| compound | space group | system | experiment | functional | remark | result |
|---|---|---|---|---|---|---|
| tetragonal CoNiSi4 | P4/mmm | - | - | DFT (PBEsol) | - | Allen–Dynes logarithmic average frequency 28.0 meV; λ⟨ω²⟩ 271 meV² |
| tetragonal KTcS4 | I4_1/a | - | - | DFT (PBEsol) | doubtful | mh* (harmonic average over directions) 0.993 m_0 |
| triclinic NiFe2TaO6 | P1 | - | - | DFT (r2SCAN) | - | atomic volume 10.6 Å3/atom |
| D022 TiAl3 | - | P = 1.5 GPa | TiAl3 (tetragonal, I4/mmm) at ambient pressure: C13 = 45.5 GPa (single crystal), C33 = 217.5 GPa (single crystal), C44 = 92 GPa (single crystal); TiAl3 (I4/mmm) at ambient pressure: Poisson's ratio = 0.196 (ultrasonic pulse echo) | DFT (PBEsol) | - | elastic modulus C13 52.59 GPa; elastic modulus C33 236.8 GPa; elastic modulus C44 102.0 GPa; Voigt-Reuss-Hill Poisson ratio ν_VRH 0.181; longitudinal sound velocity vl (polycrystalline) 8.385 km/s; polycrystalline transverse sound velocity 5.234 km/s |